Calculated properties

Calculations on β-SrCN2 (R-3m) with r2SCAN yield a rigidity modulus of 13.0 GPa, an elastic modulus (E) of 36.4 GPa, a Poisson's ratio σ of 0.40, a crystal density of 3.08 g/cc, a B of 59.4 GPa and a Ranganathan–Ostoja-Starzewski anisotropy index of 8.7.
Measurements on CuAlS2 (I-42d) find a band gap of 3.35 eV and a band gap of 3.5 eV (chalcopyrite). Calculations on chalcopyrite copper aluminium disulphide (I4̄2d, #122) with HSE06 yield a computed Eg^dir of 3.16 eV and a computed band gap in the presence of spin-orbit coupling of 3.15 eV.
With r²SCAN+rVV10, we obtain for tetragonal Mn₂BaSb₂ (I4/mmm, #139) a mean Ba Bader volume of 29.0 Å^3, a mean Mn Bader volume of 16.1 Å^3 and a mean Sb Bader volume of 38.4 Å^3.
Calculations on monoclinic CrYOTe₂ (C2/m, #12) with HSE06 yield a computed electronic band gap of 0.00 eV.
With r²SCAN+U, we obtain for tetragonal Cu₂PbCaF₈ (I4̄, #82) a per-atom electron population of the occupied F(2p) states of 5.7 and a mean energy of the filled fluorine 2p states measured from the valence band edge of -2.86 eV.
With r²SCAN+rVV10, we obtain for bcc Li(111) on top of hexagonal Pd₂Si(0001), lattice match 2 an interfacial work of separation of 2.34 J/m^2, a shortest interatomic distance across the interface of 2.48 Å and a junction contact potential of -1.56 eV.
With r2SCAN, we obtain for Zn2ScSbO6 (R3) an electron Fröhlich coupling constant of 1.56, a stabilisation energy of the electron polaron of 107 meV, a polaron mass for electrons of 0.46 m₀, a Fröhlich coupling constant α for holes of 5.56 and a mean longitudinal optical phonon energy of 67 meV.
With r2SCAN, we obtain for trigonal Pt₂ScLaSi₂ (0001) (P3̄m1, #164) (top layer half a layer of La, then PtSi) a surface energy σ of 1.50 J/m^2.
With vdW-DF3-opt2, we obtain for Pd5GeP (P4/mmm) a density of states within about 0.2 eV of the Fermi energy of 0.444 states/eV per atom.
Calculations on Ac2IrTe (R-3m) with r²SCAN+rVV10 yield a Bader partial charge averaged over Ac sites of 1.67 e, a Bader partial charge averaged over Ir sites of -2.00 e and a Bader partial charge averaged over Te sites of -1.33 e.
Calculations on Hf3V2O10 (R-3m) with r2SCAN yield a magnetic moment per atom of 0.13 μB/atom.
With r2SCAN, we obtain for Cd2GaSbO6 (R3) a computed minimum vertical band gap in the presence of SOC of 1.73 eV.
With HSE06, we obtain for monoclinic IrCoLi₄O₆ (C2, #5) a computed electronic band gap of 1.56 eV.
With PBEsol, we obtain for NaYRuH6 (F-43m) a G_Hill of 47.93 GPa, a polycrystalline Young's modulus (Hill) of 117.4 GPa, an elastic stiffness coefficient c11 of 136.8 GPa, an elastic stiffness coefficient c12 of 38.36 GPa and an elastic stiffness coefficient c44 of 47.10 GPa.
With r²SCAN+U, we obtain for hexagonal Fe₄BaO₇ (P6₃/m, #176) a mean Ba Bader volume of 25.4 Å^3, a mean Fe Bader volume of 8.3 Å^3 and a mean O Bader volume of 14.1 Å^3.
Calculations on orthorhombic Au₃Ca₈As₂ (Cmmm, #65) with r2SCAN yield a partial DOS of Ca 3d states at EF per eV and Ca atom of 0.40, a partial DOS of Au 5d states at EF per eV and Au atom of 0.033, a partial DOS of As 4s states at EF per eV and As atom of 0.006 and a partial DOS of As 4p states at EF per eV and As atom of 0.14.
Calculations on tetragonal InSr₂O₃F (P4/nmm, #129) with r2SCAN yield a mean Sr Bader volume of 17.8 Å^3, a mean In Bader volume of 11.2 Å^3, a mean O Bader volume of 15.3 Å^3 and a mean F Bader volume of 17.5 Å^3.
Calculations on double perovskite IrCaBa₂O₆ (at 300 K) with r2SCAN yield a frequency ω at which the normalized cumulative κL of 100 nm grains reaches 50% of 85 cm-1 and a frequency ω at which the normalized cumulative κL of 100 nm grains reaches 90% of 263 cm-1.
Calculations on tetragonal ZnCu₂Ca₃ (P4/mmm, #123) with r2SCAN yield an average interband ε₂ between 800 and 2500 nm of 7.3.
With r2SCAN, we obtain for hexagonal AlAuY (P6̄m2, #187) a color coordinate L* of 77, a CIELAB red-green coordinate a* of -3, a color parameter b* of 18 and a C* (CIELAB color) of 19.
Calculations on orthorhombic In₂Ba₇P₂ (Cmmm, #65) with r2SCAN yield a per-atom electron population of the occupied Ba(5p) states of 6.0, a barycentre of the filled part of the Ba 5p band referenced to the Fermi energy of -14.49 eV, a per-atom electron population of the occupied In(5s) states of 1.5, a barycentre of the filled part of the In 5s band referenced to the Fermi energy of -5.10 eV, a per-atom electron population of the occupied In(5p) states of 3.0 and a barycentre of the filled part of the In 5p band referenced to the Fermi energy of -1.10 eV.
Calculations on a Hg_In center (site 1 of 2) in monoclinic Al₂GaIn₃Sb₆ (P2, #3) (1 in 6) with r2SCAN yield a substitution energy E_sub of 1.03 eV.
With HSE03, we obtain for tetragonal IrSc₂Mg (110) (P4/mmm, #123) (17.6 Å film) (remark: doubtful: it includes the strain energy of another functional's geometry) a surface energy σ of 1.11 J/m^2.
With r2SCAN, we obtain for cubic AlNiCoNb (F4̄3m, #216) (-1% uniaxial strain along [111]) a magnetic moment per atom of 0.41 μB/atom.